Computed values

Crystal	Space group	System	Functional	Remark	Result	expt.
hcp Ru	P63/mmc	at 1.5 GPa	SCAN	-	density of states N(E) averaged over approximately EF ± 0.2 eV 0.719 states/eV per atom; ⟨vF⟩ 7.262 10⁵ m/s	-
cubic LiOH	P213	-	HSE06	-	computed min. direct gap 6.46 eV	-
orthorhombic InI	Cmcm	P = 1 GPa	GLLB-SC	-	computed direct gap Eg,dir 1.455 eV	-
rhombohedral NaLiPb2Te3	R3m	-	r2SCAN	-	formation energy from the elements -0.75 eV/atom	-
rhombohedral K3NaMnCl6	R-3c	AFM stacking of FM (0001) layers	LDA	-	maximum spin magnetic moment on a single atom 4.231 μB; energy difference ΔE with respect to the ferromagnetically initialised state -2.46 meV per Mn atom	-
Cs3KHBr5	P4mm	-	r2SCAN+rVV10	-	formation energy from the elements -1.67 eV/atom	-
rhombohedral Cd3TeO6	R3	-	HSE06	-	formation energy from the elements -1.12 eV/atom	-
trigonal BaAlSiH	P3m1	-	r2SCAN+rVV10	-	magnetic moment 0.00 μ_B/atom	-
cubic YbIr	Pm-3m	-	r2SCAN	-	volumetric mass density 16.04 g/cm³; formation energy ΔEcp relative to the most competing phases 65 meV atom⁻¹; cohesive energy per atom 5.20 eV/atom; N(EF) 1.67 per eV per atom	-
trigonal CdAs2O6	P-31m	P = 1.5 GPa	PBEsol	-	lowest Γ-point phonon frequency excluding acoustic modes (imaginary reported as negative) 131.4 cm⁻¹; mean κ_lat (T = 300 K) 10.81 W/(m K); lattice contribution to the thermal conductivity normal to the c axis at room temperature 13.13 W/(m K); lattice contribution to the c-axis thermal conductivity at room temperature 6.167 W/(m K); average κL at room temperature (isotopically pure) 10.96 W/(m K)	-
monoclinic LiHgBS3	Cc	-	r2SCAN+rVV10	without LO-TO splitting	highest phonon wavenumber at q = 0 (without LO–TO splitting) 859 cm⁻¹	-
K2TiNiAs2	P-4m2	-	HSE06	-	computed min. direct gap 0.58 eV	-
W3Ni	Pm-3m	-	PBEsol	-	formation energy from the elements 0.18 eV/atom	-
AgCuSn	F-43m	on the lattice of AgCuAl	PBE	-	computed band-gap energy 0.00 eV	-
CsCl-type ScCd	-	-	PBEsol with the coupling to phonons	-	Sommerfeld constant γ 5.61 mJ/(mol K²)	-
tetragonal Ag2BC2	I4/mmm	-	PBEsol	-	direction-averaged Drude plasma frequency 4.705 eV; ħω_p,ab 5.711 eV; ħω_p,c 1.081 eV; direction-averaged ρλ 12.30 10⁻¹⁶ Ω m²; ρλ perpendicular to the c-axis 8.335 10⁻¹⁶ Ω m²; ρ × λ parallel to the c axis 258.8 10⁻¹⁶ Ω m²	-
tetragonal CaAgTeF	P4/nmm	-	r2SCAN+rVV10	-	formation energy from the elements -2.09 eV/atom	-
tetragonal SrPd2B2C	I4/mmm	-	r2SCAN	-	V/N 13.4 Å3/atom	-
tetragonal Cs3BaHTe2	I4mm	-	r2SCAN	-	magnetic moment 0.00 μ_B/atom	-
rock-salt ScAs	Fm-3m	P = 2 GPa	PBEsol	-	lattice constant a 5.374 Å; volumetric mass density 5.132 g/cm³; ⟨dNN⟩ 2.687 Å; minimum first-shell distance around Sc 2.687 Å; maximum distance from Sc to its first-shell neighbors 2.687 Å; (V − V0)/V0 -2.041 %	ScAs (NaCl type, Fm-3m) at ambient pressure: a = 5.487 Å
monoclinic Cu2MgAl2Te5	C2	-	r2SCAN	-	volumetric mass density 4.89 g/cm³; formation energy ΔEcp relative to the most competing phases 23 meV atom⁻¹; cohesive energy per atom 3.33 eV/atom	-
Fr2MnF5	C2	-	r2SCAN+U+rVV10	the magnetic order is undecided	magnetic moment 0.50 μ_B/atom	-
rutile-type NiF2	-	double counting: following, kelvin: 600	PBEsol+DMFT at 600 K	-	magnetic-ion PDOS normalized to the total DOS at the poorer DMFT gap edge (0 when the gap is absent or determined by a wide band) 88 %	-
CaRe2Si2	I4/mmm	-	r2SCAN+rVV10	-	V/N 17.1 Å3/atom	-
orthorhombic Be7TaO9F	P2221	-	r2SCAN	-	volumetric mass density 4.67 g/cm³; cohesive energy per atom 6.41 eV/atom	-
Na4HgP2	R-3m	C substituting for P, 1 in 8	r2SCAN	-	ΔE_sub 4.68 eV	-
orthorhombic EuWB4	Cmmm	-	r2SCAN	-	maximum local magnetic moment 6.39 μB; Js 1.08 T; abs(P(EF)) 72 %; E(lowest non-FM order) − E(FM) 19 meV per magnetic atom	-
tetragonal Ca3BN3	P4/mmm	-3.6% biaxial strain parallel to (001), zero out-of-plane strain	SevenNet-l3i5 (machine-learned potential)	-	lowest Γ-point phonon frequency excluding acoustic modes (imaginary reported as negative) 98.36 cm⁻¹	-
rhombohedral ordered In0.5Ga0.5S0.5Se0.5	R3m	atomically thin sheet, 2 layers thick	rev-vdW-DF2	-	cleavage energy Ecl 0.26 J m⁻²	-
cubic MgAl3	Pm-3m	-	anisotropic Eliashberg theory in PBEsol	-	anisotropic Eliashberg Tc 0.4 K	-
rhombohedral K3MoO3F3	R3	-	r2SCAN	-	static k value 6.6	-
ScAlCO	R-3m	-	optB86b-vdW	-	V/N 11.6 Å3/atom	volume = 11.55 Å³/atom (293 K, diffraction)